| crystal | space group | case | functional | remark | result | experimental value |
|---|---|---|---|---|---|---|
| Ga₂Cu₇Ca₃ | C2/m | neutral missing Cu atom (7-fold site), 36-atom cell, chemical potentials of the pure elements | r2SCAN+rVV10 | - | formation energy 0.9 eV | - |
| PtRu₂W | Cmcm | - | MACE-MPA-0 (machine-learned potential) | - | bulk modulus 349 GPa | - |
| NiCu₂Rb₃Cl₉ | P3̄m1 | - | r2SCAN+U | - | nearest neighbours (Ni–Cl) 2.41 Å; nearest neighbours (Cu–Cl) 2.42 Å; nearest neighbours (Rb–Cl) 3.44 Å | - |
| Ti₄N | Cmmm | - | r²SCAN | - | formation energy -0.8 eV per atom | - |
| Zn₃Pt₄Ca₂ | Cmce | - | r²SCAN | - | plasma frequency 3.43 eV; rms Fermi velocity 4.94 ×10⁵ m/s; resistivity times mean free path 22.3 ×10⁻¹⁶ Ω m²; lowest plasma frequency 3.11 eV; highest plasma frequency 3.64 eV; resistivity times mean free path along best axis 20.0 ×10⁻¹⁶ Ω m² | - |
| Pt₁₃B₂ | P1̄ | O at an interstitial site | r²SCAN | - | binding energy of one added O atom -0.73 eV; volume that one added O atom takes up 10.3 Å³; change of the cell's net moment with one O atom added 0.00 μB | - |
| Ga₅Zn₂Mg₅ | C2/m | - | r²SCAN | - | states at the Fermi level 0.34 per eV per atom | - |
| Ni₃Pd | P6₃/mmc | - | r²SCAN | - | volume 12 Å³ per atom | - |
| Magnéli phase Ti₅O₉ | - | - | r²SCAN | - | magnetisation 0.16 T; spin polarisation at Fermi level 96 % | - |
| L12 Pt₃Zr | Pm3̄m | - | GGA-PBEsol | - | density of states within about 0.2 eV of the Fermi level 0.162 states/eV per atom; mean Fermi velocity 3.804 10⁵ m/s; shear modulus (Hill average) 120.4 GPa; Young's modulus (Hill average) 311.8 GPa; elastic constant C11 381.3 GPa; elastic constant C12 188.9 GPa | - |
| Al5C3N | P63mc | -3% biaxial strain in the (10-10) plane | GW (G0W0 from PBEsol) | - | theoretical band gap 1.2 eV | unstrained Al5C3N (alloy, P63/mmc): band gap = 2.2 eV |
| Ag₂Pt₂La | I4/mmm | - | r²SCAN | - | states at the Fermi level per eV per atom of its element (La 5d) 0.42; states at the Fermi level per eV per atom of its element (La 4f) 0.040; states at the Fermi level per eV per atom of its element (Pt 5d) 0.34; states at the Fermi level per eV per atom of its element (Ag 4d) 0.072 | - |
| PdBa₂O₂F₂ | I4/mmm | - | r²SCAN | the magnetic order is undecided | magnetic moment 0.0 μB per atom | - |
| Ca2MgPt2Ge3 | Cm | - | r²SCAN | - | interband ε2 (0.5 eV) 51; interband ε2 (0.75 eV) 33; interband ε2 (1 eV) 24; interband ε2 (1.25 eV) 25; interband ε2 (1.5 eV) 18; interband ε2 (2 eV) 16 | - |
| CuPd₃ | P6₃/mmc | - | LDA | - | density of states within about 0.2 eV of the Fermi level 1.169 states/eV per atom | - |
| ordered Zn₀.₅Hg₀.₅S | P3m1 | - | GGA-PBEsol | - | shear modulus (Hill average) 21.67 GPa; Young's modulus (Hill average) 58.62 GPa; elastic constant C11 89.69 GPa; elastic constant C12 50.01 GPa; elastic constant C13 49.12 GPa | - |